Computed values

* Nb14WAu (Cmmm): r2SCAN meta-GGA (ρλ)_max (worst transport axis) 11.3 ×10⁻¹⁶ Ω m²
* hexagonal beryllium nitride: HSE06 hybrid DFT calculated minimum direct band gap 6.172 eV [experiment: Be3N2 (Ia-3): band gap = 3.8 eV (film, ellipsometry)]
* PtS2 (platinum disulfide) (Pbca): r²SCAN+rVV10 atomisation energy per atom including spin-orbit effects 4.24 eV/atom [experiment: PtS2 (P-3m1): cohesive energy = 4.25 eV per atom (heats of formation)]
* CrC3N3H6S6 (R-3): r²SCAN+rVV10 shifted to the HSE06 gap n∞ 2.03, ε∞ 4.12, real refractive index (589 nm) 2.12, long-wavelength birefringence 0.019, refractive-index anisotropy at 589 nm 0.016, νd 16
* ordered In0.6Ga0.4Sb0.2As0.8 (Cm): PBEsol+D3 volume per atom 27.1 Å³ per atom
* ordered Cs0.5Rb0.5CaP (P4mm): r²SCAN+rVV10 electron band mass 0.34 mₑ
* Ti3C2Bi (P63/mmc): r2SCAN meta-GGA mean Ti Bader volume 9.4 Å3, mean C Bader volume 13.9 Å3, mean Bi Bader volume 27.6 Å3
* tetragonal barium molybdate, +2.4% uniaxial strain along [100]: r2SCAN meta-GGA calculated minimum direct band gap 4.461 eV [experiment: unstrained BaMoO4 (scheelite, I41/a): optical gap = 4.47 eV (powder, ball-milled 30 min at 850 rpm, crystallite size 27 nm, UV-Vis absorption)]
* CoThCl6 (P21/c): r²SCAN+U+rVV10 mass density 4.06 g/cm3, decomposition energy ΔEd (compound minus competing phases) 40 meV/atom
* ordered In0.5Ga0.5Bi (C2/m), +1.6% biaxial strain in the (001) plane: DFT-LDA calculated bandgap energy 0.00 eV
* ordered Si0.2Ge0.8 (R3m): DFT (PBEsol) volume per atom 22.2 Å³ per atom
* SrCaCd4Se6 (C2): r2SCAN meta-GGA mass density 5.859 g/cm3, mean NN distance 2.816 angstrom, a-axis lattice constant 7.085 angstrom, b lattice parameter 12.45 angstrom, unit-cell parameter c 7.127 angstrom, lattice parameter β (conventional cell) 108.6 degrees
* B2NP (P-4m2), at 4 GPa: r2SCAN meta-GGA volumetric change -1.615 %
* TiCrMnIr (F-43m): r2SCAN meta-GGA incompressibility 167 GPa
* Al2TeSe2 (I41md): AFQMC on cohesion (with the RPA's size correction) auxiliary-field QMC cohesive energy E_coh 3.86 eV/atom, correlation fraction of the cohesive energy (E_coh^corr/E_coh) 38 %
* Ni3TeO6 (nickel orthotellurate) (R-3): r²SCAN+U average on-site plus induced spin moment μs per Ni 2 μB
* Nb9VO25 (I-4): HSE06 hybrid DFT calculated bandgap energy 3.51 eV
* Bi10Te3 (R-3m): r²SCAN+rVV10 volume per atom 35.4 Å³ per atom
* Y2Rh2CuSi3 (Amm2): r2SCAN meta-GGA lightness (L*) 75, a* (CIELAB colour) 1, color parameter b* 11, chroma C* 11
* CaAl9ZrO15(BO3) (P63/m): r2SCAN meta-GGA E_hull 0.0 meV/atom, cohesive energy (E_coh) 6.57 eV/atom, mass density 4.01 g/cm3 [experiment: density = 4.01 g/cm³ (painite)]
* SrCaSi (Pnma), interstitial Si, in the growth that favours it most: r²SCAN with HSE06 band edges defect formation energy of the -2 charge state for EF at the valence band edge 3.66 eV
* SrAg2GaSn (I4mm): DFT (PBEsol) ρλ figure of merit for c-axis transport 11.04 10⁻¹⁶ Ω m²
* ordered GeSe0.5S0.5 (P21/m), H at an interstitial site: r²SCAN+rVV10 with HSE06 band edges ZPL position for hole capture by a center of charge 0 1.22 eV, reorganization energy for hole capture by the q = 0 defect 0.52 eV, average phonon energy ⟨ħω⟩ for hole trapping at a defect of charge 0 121 meV, classical energy barrier for hole capture by multiphonon emission at charge 0 0.24 eV, peak photon energy emitted if hole capture by the 0 charge state is radiative 0.70 eV, PL band width W(300 K) for hole capture by the 0 state 0.59 eV
* Tb3CuSiSe7 (P63), antisite Cu on the Tb sublattice: HSE06 hybrid DFT (remark: further charges may be stable; 4f levels left out) (−/0) charge transition level below the CBM 2.17 eV, (2−/−) charge transition level above the VBM 0.90 eV, (2−/−) charge transition level below the CBM 1.45 eV
* Al2SnTe (I-42d): r²SCAN+rVV10 shear modulus 26 GPa, E 66 GPa
* Sr2InGa2(001) surface (C2/m), outermost layer Sr, subsurface In and, on the other side, outermost layer SrGa, subsurface SrGa: r2SCAN meta-GGA γ_avg 0.65 J m⁻², mean tensile surface stress τ (in-plane average) 0.2 N/m
* SrMg(SO4)2 (R-3), Mg_Sr + Sr_Mg antisite pair, charge: 0: r2SCAN meta-GGA ΔE for site exchange of a nearby atom pair 2.17 eV
* ErAl3 (erbium trialuminide) (R-3m): r2SCAN meta-GGA (ρλ)_max (worst transport axis) 22.3 ×10⁻¹⁶ Ω m²
* TlCuTiTe3 (P21/m): r²SCAN+rVV10 incompressibility 36 GPa
* PbFCl-type lanthanum fluoride selenide (P4/nmm): r2SCAN meta-GGA m* of holes parallel to the (001) plane 0.63 mₑ, hole mass parallel to the c-axis 2.5 mₑ
* Zr2VRe (R-3m): DFT (PBEsol) c33 232.7 GPa, c44 64.21 GPa, ω_max(Γ) of the simulation cell 217.3 cm-1, largest atomic spin magnetic moment 2.074 μB, Poisson's ratio νH in the Hill approximation 0.332, longitudinal acoustic velocity (polycrystalline average) 4.878 km/s
* Cs2Ce2SnSe6 (C2/m): r²SCAN+rVV10 E_hull 75 meV/atom, cohesive energy (E_coh) 4.26 eV/atom, mass density 4.78 g/cm3, SOC-corrected formation energy -1.541 eV/atom